DFT results

crystal  space group  measured  method  unit cell dimension a [Å]  lattice parameter c [Å]
URhAl  P-62m  a = 6.981, c = 4.006 Å (diffraction)  DFT-PBEsol  6.709  4.135